Task: estimate the r2SCAN+U result for CdV2(P2O7)2 [P-1].
Answer: cadmium phonon band centre 95 cm^-1, vanadium phonon band centre 302 cm^-1, phosphorus phonon band centre 643 cm^-1 and oxygen phonon band centre 524 cm^-1

Q: What does r2SCAN+U give for rhombohedral CoSnF6 [R-3]?
A: The cobalt phonon band centre is 219 cm^-1, the tin phonon band centre is 222 cm^-1 and the fluorine phonon band centre is 306 cm^-1.

Q: What does r2SCAN+U+rVV10 give for triclinic RbTiBr3 [P-1]?
A: The rubidium phonon band centre is 51 cm^-1, the titanium phonon band centre is 194 cm^-1 and the bromine phonon band centre is 99 cm^-1.

Task: estimate the r2SCAN result for orthorhombic lithium superoxide [Pbca].
Answer: lithium phonon band centre 315 cm^-1 and oxygen phonon band centre 377 cm^-1

Q: What does r2SCAN+rVV10 give for tiemannite (mercury selenide)?
A: The arithmetic mean of the phonon frequencies is 101 cm^-1, the Debye temperature from the first moment of the phonon density of states is 193 K, the width of the largest phonon bandgap is 24 cm^-1, the E_ZPE is 18.7 meV per atom and the specific heat capacity at constant volume cV (T = 298 K) is 0.174 J g⁻¹ K⁻¹.
Measurements on it find a Debye temperature of 151 K (from elastic constants, 10 MHz pulse-echo elastic constants).